First-principles data

crystal	space group	functional	isochoric molar heat capacity at 50 K [J/(mol K)]	isochoric molar heat capacity at 100 K [J/(mol K)]	isochoric molar heat capacity at 200 K [J/(mol K)]	isochoric molar heat capacity at 298 K [J/(mol K)]	isochoric molar heat capacity at 600 K [J/(mol K)]	isochoric molar heat capacity at 1000 K [J/(mol K)]	observed
Ba4Ru3O10	Cmce	r²SCAN	83	177	292	348	401	416	-
Ba2CrN3	P-1	r²SCAN	34.8	66.0	100.2	118.8	139.2	145.8	-
triclinic GaPSSe3	#1	r²SCAN+rVV10	46.8	85.2	121.2	134.4	145.2	148.2	-
orthorhombic NiP	#61	r²SCAN	5.8	20.4	37.4	43.6	48.2	49.2	-
TlTaS3	Pnma	r²SCAN	46.0	76.5	105.5	115.0	122.0	124.0	-
cubic RhYb	#221	r²SCAN	24.2	40.6	47.2	48.6	49.6	49.8	-
orthorhombic Ho2Se3	#70	r²SCAN+rVV10	50.0	93.0	115.5	120.5	123.5	124.5	-
monoclinic Al4S7Sn	#7	r²SCAN	60	130	217	254	287	295	-
orthorhombic BGaMgO4	#62	r²SCAN	7.7	35.0	84.0	113.4	150.5	164.5	-
monoclinic CaCs2Te4Th	#10	r²SCAN+rVV10	121.6	171.2	191.2	196.0	198.4	199.2	-
B2 AlNi	#221	r²SCAN	7.0	22.2	38.6	44.2	48.4	49.4	heat capacity 45.9 J/(mol K) (300 K)
tetragonal Cu2Fe3O8Se2Sr4	#139	r²SCAN	103	230	357	410	456	467	-
cubic Cu3MoS4	#215	r²SCAN	54.4	111.2	164.0	181.6	194.4	197.6	-
monoclinic Ba2GaOSb	#11	r²SCAN+rVV10	56.0	89.5	110.5	117.5	122.5	124.0	-
monoclinic La5O12Pt2	#12	r²SCAN	70	175	319	388	448	464	-
tetragonal AsBSi2	#122	r²SCAN	8.0	27.2	57.2	74.0	91.6	96.8	-
ZnFeF5·2H2O	Imma	r²SCAN+U	40	103	183	221	264	283	-
tetragonal C4CaO4	#141	r²SCAN	37.8	77.4	115.2	138.6	179.1	202.5	-
Cu3Mg(OH)6Cl2	P-3m1	r²SCAN+rVV10	50	117	216	277	356	391	-
MnNb4O12	P1	r²SCAN+U	39	117	245	313	388	410	-
AgCd2InS4	Cm	r²SCAN+rVV10	73.6	121.6	169.6	184.8	196.0	198.4	-
NiMnS4	C2/m	r²SCAN+rVV10	19.2	61.2	113.4	131.4	144.6	147.6	-
alpha-P2Zn	#96	r²SCAN	12.6	31.5	54.6	63.9	71.7	73.8	P2Zn (phase not stated): heat capacity 73.2 J/(mol K) (298 K)
trigonal AlLaSi2	#164	r²SCAN	19.6	49.6	79.2	89.2	96.8	98.8	-
monoclinic CuS3SrY	#11	r²SCAN	40.2	90.0	128.4	139.2	147.0	148.8	-
tetragonal Ba2CuO4	#139	r²SCAN	30.8	77.7	131.6	152.6	168.7	172.2	-
cubic CdF2	-	r²SCAN	14.4	36.3	59.1	66.9	72.6	74.1	heat capacity 66 J/(mol K) (298 K)
trigonal MoO6ScW	#163	r²SCAN+U	18.9	57.6	127.8	166.5	206.1	217.8	-
cubic Ca3Ir4Si4	#217	r²SCAN	68	148	221	246	266	272	-
tetragonal Hf2Zn	#139	r²SCAN	31.5	57.6	69.9	72.6	74.1	74.7	-
cubic Ca6Se8Zr	#225	r²SCAN+rVV10	112	250	334	356	369	372	-
C4H3AgN2O	P21/c	r²SCAN+rVV10	34	62	92	120	185	226	-